Task: estimate the HSE06 result for a slab model of the (100) surface of barium manganese nitride (BaMnN<sub>3</sub>) (roughly 8 angstroms thick, using the ordered phase's crystallographic axes, outermost manganese atoms replaced by technetium).
Answer: calculated band gap E<sub>g</sub> 0.00 eV

Task: estimate the HSE06+BSE result for IF<sub>5</sub> (space group No. 36).
Answer: binding energy of the lowest Q = 0 exciton 2.918 eV, spectral position of the lowest-energy bright exciton 3.696 eV and n(589 nm) with excitonic effects 1.607

Q: What does r2SCAN shifted to the HSE06 gap give for barium platinum sulfide (BaPtS<sub>3</sub>) (space group No. 194)?
A: The calculated onset–gap separation (E<sub>onset</sub> − E<sub>gap</sub>) is 0.64 eV, the direct optical absorption onset E<sub>onset</sub> at 10 μm⁻¹ is 2.36 eV, the direct contribution to the absorption coefficient at 589 nm is 0.42 per μm and the limiting efficiency of a 0.5-micrometre-thick solar cell based on the direct absorption spectrum is 14.0 %.

Task: estimate the PBEsol+D3 result for cesium barium thallium iodide (CsBa<sub>2</sub>TlI<sub>6</sub>) (space group No. 146).
Answer: hole effective mass (harmonic mean over directions) 2.551 m₀

Q: What does r2SCAN give for intermetallic BaSr<sub>3</sub>Pt<sub>5</sub> (space group No. 36)?
A: The E<sub>f</sub> is -0.90 eV atom⁻¹.

Task: estimate the r2SCAN result for potassium uranium oxide (K<sub>4</sub>UO<sub>5</sub>) (space group No. 2).
Answer: Pugh ratio (K/G) 1.83, longitudinal sound velocity v<sub>L</sub> 4.14 km/s, transverse sound velocity 2.33 km/s, average speed of sound 2.59 km/s, Debye temperature (Θ<sub>D</sub>) 295 K and amorphous limit of the lattice thermal conductivity 0.71 W/m·K

Q: What does r2SCAN+rVV10 give for GeI<sub>2</sub> (space group No. 186)?
A: The convex hull distance ΔE<sub>hull</sub> is 0.0 meV per atom, the E<sub>coh</sub> is 2.63 eV atom⁻¹, the volumetric mass density is 5.08 g/cm^3 and the heat of formation with spin-orbit effects included is -0.295 eV atom⁻¹.
In experiments on GeI2 (P-3m1), the cohesive energy is 2.31 eV per atom (heats of formation) and the formation enthalpy is -0.2689 eV/atom (powder, 298 K, solution calorimetry).

Task: estimate the r2SCAN with HSE06 band edges result for V<sub>Ca</sub> in calcium platinum tin oxide (Ca<sub>2</sub>PtSnO<sub>6</sub>) (space group No. 14) (remark: further charges may be stable).
Answer: ZPL position for electron capture by a center of charge -1 2.02 eV, lattice reorganization energy λ (e⁻ capture, initial q = -1) 0.52 eV, mean phonon energy E<sub>ph</sub> for capture of an electron by the -1 charge state 70 meV, lower limit on the Huang–Rhys factor for electron capture by a center of charge -1 7.4, classical barrier for nonradiative electron capture in the -1 charge state 1.09 eV and emission peak energy for radiative electron capture in charge state -1 1.50 eV

Q: What does r2SCAN+U give for magnesium zinc manganese oxide (MgZnMn<sub>2</sub>O<sub>6</sub>) (space group No. 146)?
A: The V/N is 9.7 Å^3/atom.

Q: What does r2SCAN give for niobium gallium silicide (Nb<sub>5</sub>GaSi<sub>2</sub>) (space group No. 140)?
A: The bare plasma frequency ω<sub>pl</sub> is 2.62 eV, the RMS Fermi velocity is 2.57 ×10⁵ m/s, the resistivity–mean free path product (ρλ) is 20.1 ×10⁻¹⁶ Ω m², the lowest plasma frequency ω<sub>p</sub> is 2.52 eV, the largest principal value of ω<sub>p</sub> is 2.83 eV and the ρλ product along the best axis is 18.2 ×10⁻¹⁶ Ω m².

Task: estimate the r2SCAN+U result for strontium vanadium oxide (Sr<sub>8</sub>V<sub>6</sub>O<sub>19</sub>) (space group No. 5).
Answer: square root of the per-axis mean-square displacement (MSD) of Sr at 298 K 0.079 Å, square root of the per-axis mean-square displacement (MSD) of V at 298 K 0.059 Å and square root of the per-axis mean-square displacement (MSD) of O at 298 K 0.089 Å

Task: estimate the r2SCAN result for Sb<sub>2</sub>AsTe (space group No. 12) (sheared by +1.5% between the [010] and [100] axes).
Answer: average distance from each atom to its closest neighbor 2.971 Å, shortest As–X distance (X in the first shell) 2.909 Å and largest As–ligand distance in the first coordination shell 3.048 Å

Task: estimate the r2SCAN+rVV10 result for C22H20CuN4O6 (space group P-1).
Answer: hole effective mass along a direction 2° from [1−10] 21 m₀

Task: estimate the r2SCAN+rVV10 result for lanthanum platinum iodide (LaPtI) (space group No. 164).
Answer: V/N 32.4 Å^3/atom

Q: What does r2SCAN give for Sr2CuO2Se (space group P4/mmm)?
A: The Cu 3d PDOS per atom integrated over occupied states is 9.3, the barycentre of the filled part of the Cu 3d band referenced to the valence band edge E<sub>v</sub> is -2.70 eV, the O 2p PDOS per atom integrated over occupied states is 5.3, the barycentre of the filled part of the O 2p band referenced to the valence band edge E<sub>v</sub> is -3.01 eV, the Se 4p PDOS per atom integrated over occupied states is 5.4 and the barycentre of the filled part of the Se 4p band referenced to the valence band edge E<sub>v</sub> is -1.25 eV.

Q: What does r2SCAN+rVV10 give for interstitial Si in Hg2ZnTe3 (space group Cc)?
A: The excess volume of the cell with one added Si atom over the pristine cell is 18.2 Å3 and the difference in total cell magnetic moment (with minus without one interstitial Si atom) is 0.00 μB.

Task: estimate the r2SCAN with HSE06 band edges result for Li on Zn's site in Zn3BeO4 (space group Pmn21) (site 2a at 0 0.15 0) (remark: further charges may be stable).
Answer: charge-state transition level (0/-1) referenced to the VBM 0.67 eV and charge-state transition level (0/-1) under the CBM 2.82 eV

Q: What does r2SCAN with HSE06 band edges give for N on O's site in brookite TiO2 (space group Pbca) (site 8c at 0.18 0.51 0.35) (remark: further charges may be stable)?
A: The charge-state transition level (+3/-1) referenced to the VBM is 1.71 eV and the charge-state transition level (+3/-1) under the CBM is 2.16 eV.

Q: What does LDA give for HfTiSe3Te (space group Cm)?
A: The DOS within ~0.2 eV of E<sub>F</sub> is 0.259 states/eV per atom.

Task: estimate the r2SCAN+D3(BJ) result for ordered Sn<sub>0.5</sub>Ge<sub>0.5</sub>Se<sub>2</sub> (space group No. 12) (+1.5% (100) biaxial strain).
Answer: V/N 25.0 Å^3/atom

Task: estimate the HSE06 result for Ca<sub>Sr</sub> (site 1 of 2) in strontium gold phosphide (SrAuP) (space group No. 187) (1/12 substitution) (remark: doubtful: it includes the strain energy of another functional's geometry).
Answer: substitution energy 0.20 eV

Task: estimate the r2SCAN+rVV10 result for sodium manganese neptunium telluride (Na<sub>3</sub>MnNp<sub>2</sub>Te<sub>6</sub>) (space group No. 12).
Answer: average QTAIM charge of Na 0.85 e, average QTAIM charge of Mn 1.06 e, average QTAIM charge of Np 1.68 e and average QTAIM charge of Te -1.16 e

Q: What does r2SCAN+rVV10 give for hexagonal ZrNi<sub>3</sub>(0001) on trigonal La<sub>2</sub>O<sub>3</sub>(0001) (remark: this method failed a lab check: work of separation)?
A: The work of separation W<sub>sep</sub> is 1.64 J m⁻².

Task: estimate the vdW-DF2 result for intermetallic Mg<sub>3</sub>Sc<sub>2</sub>Co<sub>2</sub> (space group No. 12).
Answer: V/N 19.0 Å^3/atom